DFT results

[PET-OMAD-S (machine-learned potential)] InRh2Nb2Sb in I-42d (remark: without LO-TO splitting): maximum zone-center phonon frequency (no LO-TO splitting) = 239 cm-1
[r2SCAN+rVV10] Ag (001)/C49-structured TiSi2 (001) stack: ideal work of separation (W_sep) = 2.18 J m⁻², work of adhesion (lesser of the work of separation and twice the metal surface energy) = 2.18 J m⁻², contact angle = 47 degrees, vertical distance across the interface = 2.00 Å
[r²SCAN] NbTa2Ti2B6 in Cmmm: absorptive part ε2 of the interband dielectric function averaged from 800 to 2500 nm = 37
[r²SCAN] zeta′-SnAu5, Fe at the Au position (next to 9 Au and 3 Sn), 1 in 20 (remark: doubtful: the k-mesh, or the interpolation on it, may be too coarse): a-axis length = 5.093 Å, lattice parameter c = 14.60 Å
[r2SCAN+rVV10] AgRh4Te8 in F-43m: density of electronic states at εF = 0.57 per eV per atom
[r²SCAN] scandium monogermanide (ScGe) in Cmcm: average Sc vibrational frequency ωav = 209 cm-1, average Ge vibrational frequency ωav = 163 cm-1
[HSE] WUB4 in Cmmm, +1% biaxial strain in the (001) plane (remark: doubtful): largest atomic spin magnetic moment = 1.673 μB, strain energy per atom = 3.424 meV/atom, mean biaxial stress (tension positive) = 4.947 GPa
[r²SCAN] Gd2S3-type yttrium sesquioxide in Pnma: dNN(Y–O) = 2.23 Å
[HSE] Ni3HfSi4 in Pm: mean density of states in a window of roughly ±0.2 eV centred on EF = 0.258 states/eV per atom
[r²SCAN] Ga2CuRh4Co in P4/mmm: ratio of absorption cross-section to particle volume for a small sphere suspended in water at wavelengths of 400 to 700 nm = 14 μm²/μm³, ratio of absorption cross-section to particle volume for a small sphere suspended in water at wavelengths of 700 to 1350 nm = 4.6 μm²/μm³
[PET-MAD-S 1.6 (machine-learned potential)] CuIn in P6_3/mmc (remark: without LO-TO splitting): maximum zone-center phonon frequency (no LO-TO splitting) = 234 cm-1
[r2SCAN+rVV10] Tl2U2ZrSe6 in C2/m: density of states at the Fermi level with spin-orbit coupling = 0.09 per eV per atom
[HSEsol] CuSe3Br in Pmna: cell volume per atom = 24.8 A^3/atom; vs experimental value: volume 24.80 Å³/atom (diffraction)
[r2SCAN+SOC] Ag2BaGeS4 in I-42m, holes: maximum S²σ/τ at 300 K = 5.5 ×10¹⁰ W/(m K² s), maximum S²σ/τ at 600 K = 15 ×10¹⁰ W/(m K² s), maximum S²σ/τ at 900 K = 26 ×10¹⁰ W/(m K² s)
[r²SCAN] Pd5Si in C2/m: Pd 4d partial density of states at the Fermi level per eV per Pd atom = 0.40, Si 3p partial density of states at the Fermi level per eV per Si atom = 0.32
[rVV10] NbSn2TiS8 in P3m1: E_f = -0.86 eV/atom
[r²SCAN] La3PdGa3Ge2 in P-62m: L* value = 80, a* value = 0.00, color parameter b* = 3, chroma (C*ab) = 3
[r2SCAN+rVV10 with HSE06 band edges] BiSr4I5 in C2/m, vacant Bi site, in the growth that favours it most (remark: further charges may be stable): formation energy (EF = Eg/2) = 0.18 eV
[GGA-PBEsol] Ga2Mo2C in P6_3/mmc, Al at the Mo position, 8.33% Al: mean density of states in a window of roughly ±0.4 eV centred on EF = 0.411 states/eV per atom
[PET-OMAD-S (machine-learned potential)] Ga4Mo2Ti5Hf in C2/m, +2.4% biaxial strain in the (001) plane (remark: without LO-TO splitting): maximum zone-center phonon frequency (no LO-TO splitting) = 288 cm-1
[r2SCAN+U] Ag2FeB2O6 in P-1: C24 = -38.0 GPa, C25 = -1.4 GPa, C26 = 17.9 GPa, C34 = -1.1 GPa, C35 = 17.8 GPa, C36 = 4.1 GPa
[LDA] RuGe2 in C2/m: mean density of states in a window of roughly ±0.2 eV centred on EF = 0.239 states/eV per atom
[r²SCAN] Al8Cr4Th in I4/mmm: d ln M/d ln V = 1.19, modulus of hydrostatic compression = 98.0 GPa
[r2SCAN+U+rVV10] Fe(NH3)3F3 in P21/c: separation of the two highest valence bands in the VBM spin channel = 0.04 eV
[PET-OMat-S (machine-learned potential)] Co5Ir in Cm, neutral vacant Co site (site 2 of 5), 36-atom cell, Co-rich: defect formation energy = 1.86 eV
[r2SCAN+rVV10] CdNaRb2Cl5 in Cmc2_1: density-of-states mass of conduction electrons = 0.52 mₑ, effective density of states for electrons at T = 300 K = 9.3e+18 cm^-3, CB1–CB2 separation = 0.38 eV, effective mass of holes = 8.0 mₑ, hole density-of-states effective mass = 12 mₑ, valence band effective density of states Nv at 300 K = 1e+21 cm^-3
[r²SCAN] WAlScO6 in P-31c, at 600 K: 3rd-order/2nd-order force ratio in percent for thermal displacements with classical statistics = 19, percent 4-phonon contribution to τ⁻¹ of heat-carrying phonons = 7, Wigner coherence term as a percentage of total κL = 22
[r²SCAN] IrPdTe3 in Cmc2_1: E_f = -0.32 eV/atom
[HSE12s] AgPtZrMg(110) in F-43m, 4.6 Å film: mean density of states in a window of roughly ±0.2 eV centred on EF = 0.749 states/eV per atom
[HISS] IrBaAs2, (001) slab, about 11 Å thick (on the ordered crystal's own axes), with Ni for the outermost Ir: calculated Eg = 0.00 eV
[r²SCAN] WNbCa2N5 in Cmc2_1: cell volume per atom = 13.6 A^3/atom
[r2SCAN+SOC] NbCu3O4 in I-42m, electrons in the conduction band (remark: The undoped crystal's own electrons and holes change the coefficient by 10 μV/K or more up to 10¹⁹ per cm³ at 300 K, up to 10²⁰ at 600 K and up to 10²⁰ at 900 K, and the second set's often at heavier doping and lower temperature too. Those values hang on the overlap, and on giving electrons and holes the same relaxation time. r2SCAN can close a real gap. HSE06 gives these bands a gap of 1.35 eV): maximum S²σ/τ at 300 K = 2.3 ×10¹⁰ W/(m K² s), maximum S²σ/τ at 600 K = 6.8 ×10¹⁰ W/(m K² s), maximum S²σ/τ at 900 K = 13 ×10¹⁰ W/(m K² s)